Computed values

Task: estimate the HSE06 result for TlAuPaTe3 in P21/m.
Answer: theoretical Eg (direct) 1.08 eV

Task: estimate the HSE06 result for C₆H₆Br₂Cl₂CuN₄ in C2/c.
Answer: theoretical Eg (direct) 2.71 eV

Task: estimate the HSE06 result for Gd₂W₄O₁₅ in P2₁/c.
Answer: theoretical Eg (direct) 5.51 eV and theoretical band gap with SOC 5.40 eV

Task: estimate the HSE06 result for Cs2SnTe4 in Pnma.
Answer: theoretical Eg (direct) 1.25 eV, theoretical band gap with SOC 1.12 eV and theoretical min. direct gap (incl. SOC) 1.18 eV

Q: What does HSE06 give for Zn₂CoPoO₆ in C2/c?
A: The theoretical Eg (direct) is 0.69 eV.

Task: estimate the HSE06 result for CH₃ClN₄O₄ in P2₁/c.
Answer: theoretical Eg (direct) 6.27 eV and theoretical band gap with SOC 6.23 eV

Task: estimate the HSE06 result for orthorhombic ZnSiN₂.
Answer: theoretical Eg (direct) 5.16 eV

Q: What does HSE06 give for FeTi4(PO4)6 in P-1?
A: The theoretical Eg (direct) is 3.01 eV.

Task: estimate the HSE06 result for Rb₂BaSnTe₄ in I4̄2m.
Answer: theoretical Eg (direct) 1.77 eV and theoretical band gap with SOC 1.56 eV

Task: estimate the HSE06 result for zincblende BeSe.
Answer: theoretical Eg (direct) 5.38 eV, theoretical band gap with SOC 3.34 eV and theoretical min. direct gap (incl. SOC) 5.23 eV
In the lab, it shows a smallest direct gap of 5.5 eV (zincblende, direct gap at zone centre) and a band gap of 4.3 eV (adamantine, 300 K).

Q: What does HSE06 give for ZnSnO₂ in C2/m?
A: The theoretical Eg (direct) is 2.81 eV, the theoretical band gap with SOC is 2.39 eV and the theoretical min. direct gap (incl. SOC) is 2.81 eV.

Q: What does HSE06 give for Cs₂Hg₃Ge₂S₈ in P1̄?
A: The theoretical Eg (direct) is 2.98 eV, the theoretical band gap with SOC is 2.98 eV and the theoretical min. direct gap (incl. SOC) is 2.98 eV.

Q: What does HSE06 give for In₂VF₄ in I4/mmm?
A: The theoretical Eg (direct) is 1.47 eV.

Task: estimate the r²SCAN result for RbCdGaF6 in Imma.
Answer: theoretical Eg (direct) 4.97 eV

Task: estimate the HSE06 result for Ba₂AgF₈ in Immm.
Answer: theoretical Eg (direct) 3.14 eV

Task: estimate the GW (G₀W₀@r2SCAN) result for 2H-MoSe₂.
Answer: theoretical Eg (direct) 1.81 eV, QP renormalization factor Z_VBM 0.74, quasiparticle weight at the conduction band minimum 0.75, theoretical band gap with SOC 1.34 eV and theoretical min. direct gap (incl. SOC) 1.70 eV
In experiments on MoSe2 (P63/mmc), the smallest direct gap is 1.42 eV (bulk) and the band gap is 1.11 eV.

Q: What does HSE06 give for rhombohedral NdAl₃(BO₃)₄ (remark: 4f levels left out)?
A: The theoretical Eg (direct) is 7.22 eV.

Task: estimate the HSE06 result for C₁₄H₁₄Br₂N₄Pb in P2/c.
Answer: theoretical Eg (direct) 2.96 eV, theoretical band gap with SOC 2.88 eV and theoretical min. direct gap (incl. SOC) 2.91 eV

Task: estimate the HSE06 result for Ti₄Sb₂Se₃S₈ in P1̄.
Answer: theoretical Eg (direct) 0.66 eV and theoretical band gap with SOC 0.62 eV

Q: What does r2SCAN+rVV10 give for K₂USn₂S₆ in C2/m?
A: The theoretical Eg (direct) is 0.63 eV and the theoretical band gap with SOC is 0.42 eV.

Q: What does HSE06 give for LaInO₃ in Imma?
A: The theoretical Eg (direct) is 4.25 eV and the theoretical band gap with SOC is 4.23 eV.

Q: What does HSE06 give for SiSe2 in Fdd2?
A: The theoretical Eg (direct) is 3.27 eV and the theoretical band gap with SOC is 3.11 eV.
In experiments on SiSe2 (phase not stated), the band gap is 2.4 eV.

Q: What does HSE06 give for MnNbVO₆ in Cm?
A: The theoretical Eg (direct) is 2.50 eV.

Task: estimate the HSE06 result for C6H8Cl2N4S2 in P21/c.
Answer: theoretical Eg (direct) 3.73 eV and theoretical band gap with SOC 3.51 eV